Simulation summary

r2SCAN gives trigonal B₂Ir₂Sc (P3₁) a magnetic moment of 0.00 μB/atom.

r2SCAN predicts that orthorhombic CClLaN₂ (Pnma) has a magnetic moment of 0.00 μB/atom.

r²SCAN+rVV10 gives AgZn2GaSe4 (I-42m) a magnetic moment of 0.00 μB/atom.

r²SCAN+rVV10 gives tetragonal titanium nitride fluoride (I4₁md) a magnetic moment of 0.00 μB/atom.

r2SCAN predicts that LuTiNbO6 (R3) has a magnetic moment of 0.00 μB/atom.

r2SCAN predicts that KSrNb2O6 (Fm-3m) has a magnetic moment of 0.00 μB/atom.

vdW-DF3-opt2 predicts that HoPd4Au2Pb (I4/mmm) (remark: 4f moments left out) has a magnetic moment of 0.00 μB/atom.

PBE gives cubic samarium nitride (Fm3̄m) (remark: 4f moments left out) a magnetic moment of 0.00 μB/atom. Experiment gives it a net moment of 0.0175 μB/atom (roughly, with spin and orbital parts nearly cancelling).

r2SCAN predicts that rhombohedral Mo₂N₂Ti (R3̄m) has a magnetic moment of 0.00 μB/atom.

r²SCAN+U gives monoclinic LiNi₄O₅ (C2/m) a magnetic moment of 0.10 μB/atom.

r²SCAN+U predicts that rhombohedral CoLa₂O₁₂Sr₂W₂ (R3̄m) (remark: the magnetic order is undecided) has a magnetic moment of 0.16 μB/atom.

r²SCAN+U gives V2OF5 (P1) a magnetic moment of 0.38 μB/atom.

B3LYP predicts that calcite-type InBO3 (R-3c) has a magnetic moment of 0.00 μB/atom.

rev-vdW-DF2 gives tetragonal CdClF₂Tl (P4mm) a magnetic moment of 0.00 μB/atom.

PBE gives cubic Ir₃Sn₇ (Im3̄m) a magnetic moment of 0.00 μB/atom.

r²SCAN+rVV10 predicts that LiCuS (P4/nmm) has a magnetic moment of 0.00 μB/atom.

r2SCAN gives trigonal cesium tellurite (P321) a magnetic moment of 0.00 μB/atom.

r²SCAN+U predicts that Li4NiFe3O8 (Cm) has a magnetic moment of 0.00 μB/atom.

r2SCAN gives rhombohedral Al₂As₂PbS (R3m) a magnetic moment of 0.00 μB/atom.

r2SCAN gives cubic Fe₂SiTa (Fm3̄m) a magnetic moment of 0.00 μB/atom.

r²SCAN+D4 predicts that rhombohedral B₃F₃O₃ (R3) has a magnetic moment of 0.00 μB/atom.

r2SCAN predicts that alpha-HgNa has a magnetic moment of 0.00 μB/atom.

PBE predicts that orthorhombic La₂Ru (Pnnm) has a magnetic moment of 0.00 μB/atom.

r2SCAN predicts that tetragonal O₇Pd₂Sr₃ (I4/mmm) has a magnetic moment of 0.02 μB/atom.